First-principles data

| compound | symmetry | case | theory | remark | result | expt. |
|---|---|---|---|---|---|---|
| Bi3S4 | R-3m | - | r2SCAN+rVV10 | - | ρλ along the worst axis 175 ×10⁻¹⁶ Ω m² | - |
| Ga3TeSeS | - | Cd_Ga (next to 1 Ga and 3 Se) in a sheet, 1 in 18 | r²SCAN | doubtful: the k-mesh, or the interpolation on it, may be too coarse | workfunction 5.45 eV | - |
| CuCaGe | P-6m2 | - | r²SCAN | - | volume per atom 19.9 Å3/atom | CuCaGe (Pna21): volume = 19.46 Å³/atom (diffraction) |
| NbGe2 | P6_222 | cobalt dissolved at low concentration | r²SCAN | it replaces Ge | dissolution energy at saturation 1.44 eV; solute-induced volume change -1.9 Å³ per solute atom; impurity magnetic moment 1.8 Bohr magnetons | - |
| NiMo5V6 | Immm | - | r²SCAN | - | CIELAB lightness 83; a* 2; b* coordinate in CIELAB colour space 3; CIELAB chroma C* 4 | - |
| defect chalcopyrite In2ZnTe4 | - | - | r2SCAN0 | - | calculated minimum direct energy gap 2.63 eV | smallest direct gap = 1.87 eV (reflectivity) |
| PbGa5Ba5 | P-6m2 | - | r²SCAN | - | shortest Ga–Ga bond length 2.67 Å; Ba–Ga nearest-neighbor distance 3.47 Å; Ba–Pb nearest-neighbor distance 3.47 Å | - |
| NpCrRb2S4 | P2/m | - | r2SCAN+rVV10 | - | Cr-projected spin moment magnitude from a calculation with spin-orbit coupling 3.10 Bohr magnetons; Np-projected spin moment magnitude from a calculation with spin-orbit coupling 3.30 Bohr magnetons; spin contribution to the total magnetic moment with SOC 6.86 μB per formula unit | - |
| WTa2Ba4O12 | R3m | at 600 K | r²SCAN | - | phonon thermal conductivity in the a direction inside one 100 nm grain 2.0 W/mK; intragrain lattice thermal conductivity along b for a grain size of 100 nm 2.0 W/mK; lattice thermal conductivity κ_L of an individual 100 nm crystallite along the c axis 1.1 W/mK | - |
| MnS2 | P-3m1 | +3.6% biaxial strain in the (0001) plane | LDA | - | magnetic moment 0.86 μ_B/atom | - |
| ZnMgS2 | Pna2_1 | (110) facet, MgS-terminated, with MgS beneath, from the bulk band edges | r²SCAN | - | E_vac − E_CBM 2.74 eV | - |
| Cu2HgGeSeS3 | Cm | F on S's site, site 4b at 0.35 0.28 0.22 | HSE06 | - | E(1+/0) - E_VBM 0.94 eV; E_CBM - E(1+/0) 0.00 eV | - |
| Au5Pt | C2/m | - | EAM (force field) | - | lowest zone-center optical phonon frequency (negative if imaginary) 45.74 cm⁻¹ | - |
| WVSe2S2 | P-6m2 | at 600 K | r2SCAN+rVV10 | - | median mean free path of heat-carrying phonons 100 nm; median group velocity v_g of the heat carriers 2.7 km s⁻¹; κ-weighted median phonon relaxation time 23 ps | - |
| Ir4TaCa2Si3 | P-4m2 | - | SevenNet-0 (machine-learned potential) | - | volume per atom 17.7 Å3/atom | - |
| TaGa2SbO8 | Cmmm | - | r²SCAN | - | highest infrared-active longitudinal optical mode frequency 795 cm⁻¹ | - |
| Ba2RhIn2 | C2/m | - | r²SCAN | - | σ_abs/V for a small spherical nanoparticle in water at λ = 400–700 nm 25 μm²/μm³; σ_abs/V for a small spherical nanoparticle in water at λ = 700–1350 nm 6.9 μm²/μm³ | - |
| PdPtFeTa | I-4m2 | +2% biaxial strain in the (001) plane, other dimensions held | r²SCAN | - | mean nearest-neighbor separation 2.781 Å; minimum first-shell distance around Fe 2.781 Å; longest Fe bond length in the first coordination shell 2.797 Å | - |
| τ-phase Co21U2B6 | - | - | r²SCAN | - | electric field gradient (EFG) V_zz at uranium nuclei 0.00 ×10²¹ V/m²; electric field gradient (EFG) V_zz at boron nuclei 0.32 ×10²¹ V/m²; electric field gradient asymmetry η at the boron nucleus 0.00; B quadrupolar coupling constant C_Q (absolute value) 0.316 MHz; frequency of the uppermost B NQR line 0.158 MHz | - |
| NiS | Fm-3m | - | MS-PBEl | - | volume per atom 13.1 Å3/atom | NiS (R3m): volume = 13.96 Å³/atom (diffraction) |
| cubic beryllium sulfide (110) with a t-ZrO2(001) overlayer | - | - | r2SCAN+rVV10 with HSE06 band edges | - | valence-band offset (ZrO2 minus BeS) -2.17 eV; conduction-band offset (ZrO2 minus BeS) -0.56 eV | - |
| Ta2NbPd8 | C2/m | - | r²SCAN | - | volume per atom 15.6 Å3/atom | - |
| CoSr2SbN | P4/mmm | - | r²SCAN | - | volume per atom 23.1 Å3/atom | - |
| Al2Zn2Ba3 | Pbcm | - | r²SCAN | - | electric field gradient (EFG) V_zz at zinc nuclei 6.15 ×10²¹ V/m²; electric field gradient asymmetry η at the zinc nucleus 0.31; Zn quadrupolar coupling constant C_Q (absolute value) 18.2 MHz; frequency of the uppermost Zn NQR line 5.34 MHz | - |
| SnHf4C2Te | P-6m2 | - | r²SCAN | - | Re(ε) at 633 nm -0.43; Im(ε) at 633 nm 13 | - |
| NbInO3 | Fd-3m | - | r²SCAN | - | magnetic moment 0.00 μ_B/atom | - |
| InZn2AuSr | I4mm | - | r²SCAN | - | 5p orbital population per In atom (occupied states) 3.2; occupied In 5p band centre relative to E_F -2.26 eV | - |
| Y2RhAs2 | P63/mmc | - | r²SCAN | - | interband ε_2 averaged over 800–2500 nm 22 | - |
| SrHfS3 | P21/m | - | r²SCAN | - | volume per atom 24.0 Å3/atom | - |
| zeta-Nb2O5 | - | - | r²SCAN | - | high-frequency dielectric constant ε_∞ 5.65; ionic part of the relative permittivity 29.4; refractive index (RI) 2.38; birefringence 0.293; R (below E_g) 0.166; electronic polarizability 12.3 Å³ per formula unit | refractive index = 2.64 (B, at 632.8 nm) |
| SrCo2(AsO4)2 | P-3 | - | PBEsol+DMFT at 600 K with no U on the anions | - | photon energy at which an insulator's DMFT absorption coefficient reaches 5 μm⁻¹ 3.9 eV; α(633 nm) from DMFT 0.0 per μm; R(633 nm) from DMFT 8 %; calculated paramagnetic bandgap E_g in the dynamical mean-field theory optics calculation 2.6 eV; fraction of incident solar energy absorbed by the 200 nm insulating layer in DMFT 2 % | - |
| LuYO4 | Cm | - | an estimate of Ce³⁺'s light (r2SCAN+U ΔSCF and a learned potential's force constants) | - | estimated Ce³⁺ Stokes shift 0.43 eV; estimated bandwidth of each component of the Ce³⁺ emission doublet at 300 K 304 meV | - |